DFT results

BaZn2(BO3)2 (P212121)
functional: r²SCAN
equilibrium volume at 300 K: 12.78 Å³/atom
density at 300 K: 4.56 g/cm^3
static-lattice bulk modulus: 74 GPa
inverse compressibility at 0 K: 71 GPa
inverse compressibility at 300 K: 69 GPa
isobaric heat capacity at 300 K: 187 J/(mol K)
experimental value: volume 12.63 Å³/atom (diffraction)

Ti5Al2C3 MAX phase
functional: r²SCAN
equilibrium volume at 300 K: 13.27 Å³/atom
density at 300 K: 4.12 g/cm^3
static-lattice bulk modulus: 158 GPa
inverse compressibility at 0 K: 154 GPa
inverse compressibility at 300 K: 153 GPa
isobaric heat capacity at 300 K: 193 J/(mol K)